Simulation summary

Calculations on Mn<sub>2</sub>AlB<sub>2</sub> MAB phase [Cmmm] with HSE06 yield a density of states N(E) averaged over approximately E<sub>F</sub> ± 0.2 eV of 0.103 states/eV per atom, a degree of spin polarisation around E<sub>F</sub> of 99.22 % and a maximum atom-resolved spin moment of 0.624 μB. When Mn2AlB2 (Cmmm) is measured, the ordered moment is 0.71 μB (for Mn, 1.6 K, neutron powder diffraction). With r2SCAN, we obtain for the Ta-Nb-Mo compound TaNb<sub>3</sub>Mo [P-1] a density of states at the Fermi energy of 1.11 per eV per atom. Calculations on Bi2Ti2O7 [P212121] with r2SCAN+rVV10 yield a density of 7.37 g/cc, an energy above the lowest-energy combination of other phases of 23 meV per atom and a cohesive energy of the solid of 5.65 eV atom⁻¹. With r2SCAN+rVV10, we obtain for Cs<sub>6</sub>SCl<sub>2</sub> [Pnnm] an ω<sub>p</sub> of 0.70 eV, a square root of the mean-square Fermi velocity of 2.91 ×10⁵ m/s, an electrical resistivity times electron MFP of 323 ×10⁻¹⁶ Ω m², a lowest Drude plasma frequency of 0.29 eV, an ω<sub>p</sub>,max of 0.92 eV and a resistivity–mean free path product along the best axis of 202 ×10⁻¹⁶ Ω m². Calculations on the tantalum aluminum boride Ta<sub>4</sub>AlB<sub>10</sub> [P6/mmm] with r2SCAN yield an EFG V<sub>zz</sub> (Al) of 0.85 ×10²¹ V/m², a η of the EFG at Al of 0.00, an unsigned quadrupole coupling constant (QCC) of Al of 3.00 MHz and a max. NQR freq. (Al) of 0.900 MHz. Calculations on the sodium lead yttrium bromide NaPb<sub>2</sub>YBr<sub>8</sub> [P2/m] with r2SCAN shifted to the HSE06 gap+SOC yield a refractive index n (λ → ∞) of 2.04, an ε<sub>inf</sub> of 4.17, an index of refraction n for 589 nm light of 2.14, a Δn (long-wavelength limit) of 0.021, a birefringence at 589 nm of 0.022 and an Abbe number V<sub>d</sub> of 13. With HSE06+SOC, we obtain for holes in KCuZrS3 [Cmcm] a highest power factor normalised by the relaxation time at 300 K of 7.9 ×10¹⁰ W/(m K² s), a highest power factor normalised by the relaxation time at 600 K of 16 ×10¹⁰ W/(m K² s) and a highest power factor normalised by the relaxation time at 900 K of 26 ×10¹⁰ W/(m K² s). Calculations on SeI<sub>3</sub> [C2/m] with r2SCAN+rVV10 yield a cohesive energy of the solid of 1.77 eV atom⁻¹, a density of 4.73 g/cc and a formation energy with SOC of -0.006 eV atom⁻¹. With r2SCAN, we obtain for Rb<sub>2</sub>Zr<sub>3</sub>OF<sub>12</sub> [R-3m] an incompressibility of 63 GPa. With r2SCAN, we obtain for the scandium gallium nitride Sc<sub>2</sub>GaN [R-3m] a formation energy from the elements of -1.35 eV atom⁻¹. Calculations on the Fe-Pt-Cu compound FePt<sub>5</sub>Cu<sub>2</sub> [I4/mmm] with r2SCAN yield a volume per atom of 14.1 Å³ per atom. With r2SCAN with HSE06 band edges, we obtain for Cl on O's site in La2Si2O7 [C2/m] (site 8j at 0.23 0.14 0.23) a zero-phonon line (ZPL) for hole capture at q = -1 of 4.31 eV, a lattice relaxation energy for hole capture by the -1 charge state of 1.34 eV, an average phonon energy for hole capture in charge state -1 of 70 meV, a lower bound on the electron–phonon coupling strength (Huang–Rhys S) for hole capture at defect charge -1 of 19.1, a classical NMP hole-capture barrier (initial charge state -1) of 1.63 eV and a peak emission energy E<sub>em</sub> for hole capture at charge -1 (if radiative) of 2.96 eV. Calculations on C<sub>4</sub>H<sub>12</sub>AlF<sub>5</sub>N<sub>10</sub> [Fdd2] with r2SCAN+rVV10 shifted to the HSE06 gap yield a refractive index n (λ → ∞) of 1.61, an ε<sub>inf</sub> of 2.59, an index of refraction n for 589 nm light of 1.63, a Δn (long-wavelength limit) of 0.178, a birefringence at 589 nm of 0.191 and an Abbe number V<sub>d</sub> of 43. With r2SCAN+rVV10, we obtain for K<sub>3</sub>Nd(C<sub>2</sub>O<sub>4</sub>)<sub>3</sub>·3H<sub>2</sub>O [P-1] (remark: 4f levels left out) a band gap pressure coefficient of -28.8 meV/GPa, a calculated change in band gap per unit volumetric strain of 0.84 eV, a calculated dE_g^dir/d ln V of 1.30 eV and a bulk modulus of 29.1 GPa. Calculations on SrCuCrSe3 [Cmcm] with r2SCAN+SOC yield a net spin magnetization of 0.27 T. With HSE06+D3(BJ), we obtain for TeSeO<sub>4</sub> [C2] a calculated bandgap energy of 3.13 eV.